Computed values

formula; symmetry; system; method; remark; E_form [eV atom⁻¹]; observed
NbRhPt₂; P4/mmm, no. 123; -; r2SCAN; -; -0.66; -
sulvanite-type Cu₃VTe₄; -; -; r2SCAN; -; -0.31; -
Ti₂Ta₄Si₃C₃; C2/c, no. 15; -; r2SCAN; -; -0.69; -
fluorite-type AuGa₂; -; -; r²SCAN+D3; -; -0.21; -
RbSnCl3; Pnma; -; r²SCAN+rVV10; -; -1.69; -
Y₂Sc₃Si₄; Pnma, no. 62; -; r2SCAN; -; -0.89; -
Ag₂BeSnTe₄; I4̄, no. 82; -; HSE06; -; -0.30; -
VWC; P31m, no. 157; -; PET-OMAD-S (machine-learned potential); -; -0.35; -
K₃AuO₃; P2₁/c, no. 14; -; r2SCAN; -; -1.16; -
ScPb₂NbO₆; Amm2, no. 38; -; MACE-MPA-0 (machine-learned potential); -; -2.41; -
Y2VCo16; R3m; -; r2SCAN; -; -0.07; -
Pd₂TiO₆; P4₂/mnm, no. 136; -; r2SCAN; -; -1.38; -
RhSbSe₄; C2/m, no. 12; -; r²SCAN+rVV10; -; -0.41; -
CaAuAs; P6₃mc, no. 186; -; LDA; doubtful: it includes the strain energy of another functional's geometry; -0.90; -
Pb₂Pr₂O₇ pyrochlore; -; -; r2SCAN; -; -2.27; -
BaSn₂O₃; C2/m, no. 12; -; r²SCAN+rVV10; -; -1.99; -
GaAl₂BSb₄; R3m, no. 160; -; r2SCAN; -; 0.02; -
V₃Mo₃RhGa; R3̄, no. 148; 2 + 2 superlattice; PBEsol; -; -0.20; -
LiNb₃O₈; P2₁/c, no. 14; -; RPBE; -; -2.48; -
FeGa₃; P4₂/mnm, no. 136; -; PBEsol; -; -0.27; formation enthalpy -99.2 kJ/mol (powder, 298 K, direct synthesis calorimetry)
PdNi₃; C2/m, no. 12; spins ferromagnetic; HSE06; doubtful: it includes the strain energy of another functional's geometry; -0.18; -
Ta₂CoNiSi₂; R3̄m, no. 166; -; r2SCAN; -; -0.06; -
VMo₅; Cmmm, no. 65; -; r2SCAN; -; -0.08; -
NbSn2S6; C2/m; sheet, 1 layer; HSE06+D3(BJ); doubtful: it includes the strain energy of another functional's geometry; -0.62; -